Calculated properties

beta-nickel diphosphate, neutral vacant oxygen site (site 2 of 3), 33-atom cell by HSE06 (remark: not the ground state) → calculated width of the largest electronic gap close to EF 3.418 eV, calculated energy separation between the highest filled and lowest empty states 3.418 eV, total spin moment ms of the cell 12 Bohr magnetons, largest atomic spin magnetic moment 1.788 Bohr magnetons
CsBaHg4 (space group P6/mmm) by r2SCAN → imaginary part of the interband dielectric function at 0.5 eV 40, imaginary part of the interband dielectric function at 0.75 eV 15, imaginary part of the interband dielectric function at 1 eV 13, imaginary part of the interband dielectric function at 1.25 eV 11, imaginary part of the interband dielectric function at 1.5 eV 8.6, imaginary part of the interband dielectric function at 2 eV 13
MoZnGa2Ge (space group C2/m, no. 12) by r2SCAN → heat of formation -0.05 eV atom⁻¹
K2PbI4 (space group Cmmm, no. 65) by r2SCAN+rVV10 → EFG tensor eigenvalue Vzz for K -0.53 ×10²¹ V/m², EFG asymmetry parameter η at the K site 0.33, unsigned quadrupole coupling constant (QCC) of K 0.775 MHz, highest pure quadrupole resonance frequency of potassium 0.394 MHz, EFG tensor eigenvalue Vzz for Pb 2.87 ×10²¹ V/m², EFG asymmetry parameter η at the Pb site 0.62
Ta2Rh3Pt3 (space group Pmmm, no. 47) by r2SCAN → density of electronic states at εF 0.48 per eV per atom
rhombohedral chromic chloride, nanosheet, 2 layers by r2SCAN+rVV10 → avg. NN distance rNN 2.344 Å, height difference Δz between the highest and lowest atoms 8.440 Å, mean interlayer spacing ⟨d⟩ 5.768 Å
rock-salt holmium monotelluride by r2SCAN+rVV10 → 5d orbital population per Ho atom (occupied states) 2.3, 5s orbital population per Te atom (occupied states) 1.6, barycentre of the filled part of the Te 5s band referenced to the Fermi energy -13.14 eV, 5p orbital population per Te atom (occupied states) 4.4, barycentre of the filled part of the Te 5p band referenced to the Fermi energy -4.84 eV
orthorhombic bismuth metasilicate (space group Cmc2_1, no. 36), nitrogen atom occupying an oxygen lattice site, site 4a at 0 0.48 0.7 by r2SCAN with HSE06 band edges → ZPL position for electron capture by a center of charge 0 2.57 eV, relaxation energy for electron capture in charge state 0 0.80 eV, mean phonon energy Eph for capture of an electron by the 0 charge state 77 meV, S (Huang–Rhys, lower bound) for e⁻ capture at q = 0 10.5, classical CC-diagram barrier to nonradiative electron trapping by a defect of charge 0 0.97 eV, PL peak position for radiative electron capture by the 0 charge state 1.76 eV
CaB2C2 (space group I4/mcm), N on C's site by HSE06 → (1+/0) CTL above the VBM 0.97 eV, (1+/0) CTL below the CBM 0.03 eV
zinc-blende BP (space group F-43m), -3% biaxial strain in the (110) plane by HSE06 → calculated smallest valence-to-conduction band gap at the same k-point 4.034 eV [expt.: BP (F-43m): smallest direct gap = 4.25 eV (film, photo- and electroreflectance)]
SrAu2Zn (space group Pnma, no. 62) by r2SCAN → unscreened Drude plasma energy 4.40 eV, minimum unscreened plasma energy over polarizations 3.55 eV, −ε1/ε2 at 633 nm 0.31, solar absorptance αs (opaque) 36 %, visible light transmittance of a 10 nm film 31 %, energy width ΔE of the hyperbolic window 0.00 eV
PdAg (space group I41/amd) by r2SCAN → average volume per atom 16.0 Å³/atom
Ba4Bi2O (space group I4mm, no. 107), at 300 K by r2SCAN+rVV10 → 3rd-order/2nd-order force ratio in percent for thermal displacements with classical statistics 19, 4ph percentage of the scattering rate of heat-carrying modes 12, coherences' conductivity κC as a percentage of total lattice thermal conductivity 7
PbFCl-type NdSF, vacant sulfur site, in the growth that favours it most by r2SCAN with HSE06 band edges (remark: further charges may be stable) → charge-state +2 formation energy (EF at the VB maximum) -3.20 eV, charge-state +1 formation energy (EF at the VB maximum) -1.23 eV
NaCl-type hafnium(IV) carbide by r2SCAN → spin polarization of the current (negative for minority spin) 0.00 %, lowest plasma frequency ωp along any direction 3.74 eV, ħω_p (largest principal component) 3.74 eV, electron mean free path–resistivity product λρ_0 27.8 10⁻¹⁶ Ω m², best-axis resistivity scaling figure of merit ρ0 × λ 27.8 10⁻¹⁶ Ω m², resistivity–mean free path product along the least favorable axis 27.8 10⁻¹⁶ Ω m²
Na4BeCl6 (space group Cc, no. 9) by r2SCAN + spin-orbit coupling → spin splitting of the valence band 0.00 meV, CB spin splitting 0.00 meV
Sr2InGaSe5 (space group Cmc2_1, no. 36) by r2SCAN+rVV10 → energy separation between the two highest valence bands 0.00 eV
zirconium(IV) fluoride (ZrF4) (space group P2_1/c, no. 14), tantalum atom occupying a zirconium lattice site by r2SCAN with HSE06 band edges (remark: further charges may be stable) → number of unpaired spins in charge state +1 0.00, number of unpaired spins in charge state 0 1
AuIn5S8 (space group F-43m, no. 216) by r2SCAN → ∂Eg/∂p 56.3 meV/GPa, calculated dE_g/d ln V -4.30 eV, calculated volume deformation potential of the minimum direct band gap -4.85 eV, hydrostatic bulk modulus 76.5 GPa
rhombohedral LiRhO2(0001) covered by cubic Ca(111) by r2SCAN+rVV10 with HSE06 band edges (remark: this method failed a lab check: a barrier's change between two metals on one substrate) → Schottky barrier Φn 0.99 eV, Schottky barrier Φp 2.39 eV
wurtzite cadmium(II) sulfide (space group P6_3mc, no. 186), +1% uniaxial strain along [0001] by PBEsol → lowest optical phonon frequency at Γ (imaginary shown as negative) 42.38 cm-1, direction-averaged lattice contribution to the thermal conductivity at room temperature 14.83 W/m-K, basal-plane (⊥ c) lattice thermal conductivity at room temperature 14.36 W/m-K, c-axis phonon thermal conductivity κph at room temperature 15.76 W/m-K, orientation-averaged phonon thermal conductivity at room temperature for isotopically pure material 15.60 W/m-K [expt.: unstrained CdS (P63mc): thermal conductivity = 20 W/(m K) (283 K, handbook value), thermal conductivity = 20 W/(m K) (along c, 300 K); unstrained CdS (greenockite, P63mc): thermal conductivity = 14 W/(m K) (in the basal plane)]
Sr10FeRu4O20 (space group I4/m, no. 87) by r2SCAN+U → elastic stiffness constant C16 22.2 GPa
glassy 60.7Bi2O3–17.9Nb2O5–21.4TiO2 (mol%) by r2SCAN+rVV10 (remark: a learned potential made the glass) → mass per unit volume 7.345 g/cm³, elastic modulus 53.067 GPa, ⟨CN_cation⟩ 5.407, average nearest-neighbor bond length 2.184 Å, energy of formation from the elements -1.982 eV atom⁻¹
YAgSn2S4 (space group P2/m), -1% uniaxial strain along [001] by r2SCAN → calculated energy gap 0.69 eV
La21Mn8C12Bi7 (space group Fm-3m, no. 225) by r2SCAN → ⟨q_Bader⟩(La) 1.44 e, ⟨q_Bader⟩(Mn) 0.45 e, ⟨q_Bader⟩(C) -1.79 e, ⟨q_Bader⟩(Bi) -1.76 e
Cs2VI2Br4 (space group I4/mmm, no. 139) by r2SCAN+U+rVV10 → EFG tensor eigenvalue Vzz for Br 24.5 ×10²¹ V/m², EFG asymmetry parameter η at the Br site 0.15, unsigned quadrupole coupling constant (QCC) of Br 183 MHz, highest pure quadrupole resonance frequency of bromine 91.7 MHz
glassy Al0.76Zr0.24O0.81N0.54 by r2SCAN+rVV10 (remark: a learned potential made the glass) → Born effective charge averaged over Al atoms 2.77 e, Born effective charge averaged over N atoms -2.59 e, Born effective charge averaged over O atoms -2.23 e, Born effective charge averaged over Zr atoms 4.59 e
SrMg2VF8 (space group Cmmm, no. 65) by r2SCAN+U → bulk modulus 89 GPa
tantalum monoarsenide (TaAs) (space group Pnma, no. 62) by MGGAC → DOS within ~0.2 eV of EF 0.372 states/eV per atom
Hf3Ni4Si4 (space group Immm) by the bands' velocities (r2SCAN, with PBEsol's spin-orbit correction) → plasma frequency ωp (r²SCAN, with any spin-orbit correction) 1.78 eV
Co4InO8 (space group C2/m, no. 12) by r2SCAN+U → E_hull 115 meV per atom, crystal density 5.71 g/cm³
Cs2SnSb2S6 (space group P-3, no. 147) by r2SCAN+rVV10 → 5p orbital population per Cs atom (occupied states) 6.0, centroid of the occupied Cs 5p PDOS (E_VBM = 0) -7.89 eV, 5s orbital population per Sn atom (occupied states) 1.2, centroid of the occupied Sn 5s PDOS (E_VBM = 0) -7.78 eV, 5p orbital population per Sn atom (occupied states) 2.0, 5s orbital population per Sb atom (occupied states) 1.7